Within DFT-r2SCAN, Li3Cu2P2 (P-4m2) (element: Li) is found to have a mean binding energy of lithium atoms occupying interstitial voids of 0.86 eV per atom, an average Li intercalation voltage of 0.86 V, a volume expansion upon Li insertion of 6.6 % and a ΔE vs. competing phases (Li-filled host) of 78 meV/atom.
MnCoPt (P4/nmm) was studied in DFT-r2SCAN (remark: the magnetic order is undecided), where its net magnetic moment μ equals 0.00 Bohr magnetons per atom.
Within PET-OMAD-S (machine-learned potential), Sc2GaN3 (I4/mmm) is found to have a shear modulus (VRH average) of 148.5 GPa, a VRH Young's modulus of 358.5 GPa, an elastic stiffness coefficient c11 of 408.7 GPa, an elastic stiffness coefficient c12 of 58.41 GPa, an elastic stiffness coefficient c13 of 136.2 GPa and an elastic stiffness coefficient c33 of 360.3 GPa.
Mn3Fe3O8 (R-3m) (transition: Curie) was studied in r²SCAN linear response, Monte Carlo, where its T_C (linear response) equals 801 K.
Within DFT-r2SCAN, NaInSn (P3_112) is found to have a formation energy per atom of -0.21 eV per atom.
TiTa2C3 (P-3m1) (on the lattice of ZrTa2C3) was studied in DFT-PBEsol, where its product of resistivity and electron mean free path along the c direction equals 9.151 10⁻¹⁶ Ω m².
Within DFT-HSE06, ordered W0.5Mo0.5Se0.5S1.5 (P3m1) is found to have a calculated direct band gap of 2.02 eV.
Cs3Ni2P2 (C2/m) was studied in r²SCAN+rVV10, where its largest local moment equals 0.27 Bohr magnetons, its magnetisation μ_0M equals 0.00 T, its magnitude of the spin polarisation of the Fermi-level density of states equals 0.0 % and its energy of the lowest non-ferromagnetic order relative to the ferromagnetic state equals -7.1 meV per magnetic atom.
NaNbO2 (P6_3/mmc) was studied in r²SCAN+rVV10, where its net magnetic moment μ equals 0.00 Bohr magnetons per atom.
U2Mo (Fmmm) was studied in DFT-r2SCAN, where its net magnetic moment μ equals 0.00 Bohr magnetons per atom.
Within DFT-PBEsol, Tb3HO4 (P-6m2) is found to have a calculated density of 8.48 g/cc.
Rb2O (rubidium oxide) (P4_2/mnm) was studied in r²SCAN+rVV10, where its calculated band gap equals 0.42 eV.
Within DFT-r2SCAN, SrCa2(O2)3 (C2) is found to have a static k value of 8.3.
TiNiP (Pnma) was studied in DFT-r2SCAN, where its net magnetic moment μ equals 0.00 Bohr magnetons per atom.
Ni3O (P6_322) was studied in DFT-PBEsol, where its calculated density equals 8.035 g/cc, its avg. NN distance r_NN equals 1.930 angstrom, its a-axis lattice constant equals 4.685 angstrom, its lattice parameter c equals 4.177 angstrom and its ⟨d⟩ from the O site to its 6 NNs equals 1.930 angstrom.
Rb3As7 (Cc) was studied in r²SCAN+rVV10, where its average volume per atom equals 33.0 Å³/atom. Experiment gives Rb3As7 (P21/c) a volume of 33.38 Å³/atom (diffraction).
stishovite (SiO2) (P42/mnm) was studied in mBJ, where its CBM effective mass equals 0.45 mₑ. Measurements on SiO2 (amorphous) find an electron mass of 0.5 m_e (film, tunnelling effective mass, thermally grown thin oxide, Fowler-Nordheim tunnelling).
Within DFT-r2SCAN, Heusler Co2TaAl is found to have a bulk modulus B of 215 GPa, a modulus of rigidity of 121 GPa and a Young's modulus of elasticity of 305 GPa.
Mg2ZnCl6 (I-42d) was studied in a hybrid's calculation of manganese's light (HSE06 ΔSCF on r²SCAN+U's structure, scaled to measurement), where its Mn²⁺ emission energy equals 2.30 eV.
A two-dimensional crystal of 4H-gallium selenide (3-layer) was studied in PET-OMat-S+D3(BJ) (machine-learned potential), where its energy of cleavage equals 0.30 J/m^2.
RbY2F7 (Cmmm) was studied in DFT-r2SCAN, where its average volume per atom equals 17.2 Å³/atom.
A15 W3Si was studied in DFT (LDA), where its electronic DOS in a window of about ±0.2 eV centered on the Fermi energy equals 0.419 states/eV per atom.
A two-dimensional crystal of GeBi2Te4 was studied in DFT-PBEsol, where its wavenumber of the lowest-lying optical phonon at the Brillouin zone centre (negative if imaginary) equals 29.50 cm^-1.
wurtzite cadmium oxide (P6_3mc) was studied in PET-OMAD-S (machine-learned potential) (remark: without LO-TO splitting), where its maximum zone-center phonon frequency (no LO-TO splitting) equals 419 cm^-1. Measurements on CdO (rocksalt, Fm-3m) find a highest zone-centre phonon of 262 cm⁻¹ (infrared measurements).
Within r²SCAN with spin-orbit coupling, Li4CaAs2 (P63/mmc) (temperature: 600, doping: 20) is found to have an inertial (conductivity) effective mass at 600 K with 10²⁰ electrons/cm³ of 0.73 mₑ, a (S²σ)_max for electron doping (CRTA, τ = 10 fs, T = 600 K) of 34.0 μW/(cm K²), an n-type PF_max (best axis, 600 K, τ = 10 fs) of 53.4 μW/(cm K²), a conductivity effective mass at a hole concentration of 10²⁰ cm⁻³ and 600 K of 0.87 mₑ, a p-type power factor maximised over carrier concentration at 600 K for a 10 fs scattering time of 15.4 μW/(cm K²) and a maximum p-type power factor along the best axis at 600 K (τ = 10 fs) of 19.0 μW/(cm K²).
Within DFT-HSE06, SiOS (P2_12_12_1) is found to have a calculated direct band gap of 5.70 eV.
RbAuC4 (P6/mmm) was studied in r²SCAN+rVV10, for the best-conducting or the mean polarisation, where its lowest plasmon energy ħω_p (highest-conductivity or averaged polarization) equals 1.58 eV.
Within SevenNet-l3i5 (machine-learned potential), RuCuAl4 (I422) is found to have an average volume per atom of 15.6 Å³/atom.
Within a fit to the RPA's screening (on r²SCAN's bands), colquiriite LiCAF is found to have a screening parameter μ of 1.48 Å⁻¹.
MgCNi3 (Pm-3m) was studied in DFT-r2SCAN, where its electronic DOS in a window of about ±0.2 eV centered on the Fermi energy equals 0.841 states/eV per atom, its Drude plasma energy ħω_p averaged over directions equals 3.486 eV and its direction-averaged ρλ equals 10.86 10⁻¹⁶ Ω m². Experiment gives it a plasma energy of 2.11 eV (polycrystal, 300 K, Drude-Lorentz fit to infrared conductivity).
ordered Cs1.5Na0.5PdH2 (Cmcm) was studied in DFT-HSE06, where its calculated direct band gap equals 1.36 eV.
Within PET-OMat-S (machine-learned potential), FePtMn6 (Cmcm) is found to have a shear modulus (VRH average) of 78.02 GPa, a VRH Young's modulus of 193.0 GPa, a Poisson's ratio ν_H in the Hill approximation of 0.237, a longitudinal sound speed in the polycrystalline material of 4.782 km/s, a transverse sound velocity v_t of the polycrystalline aggregate of 2.807 km/s and a Debye temperature from elastic wave velocities of 402.8 K.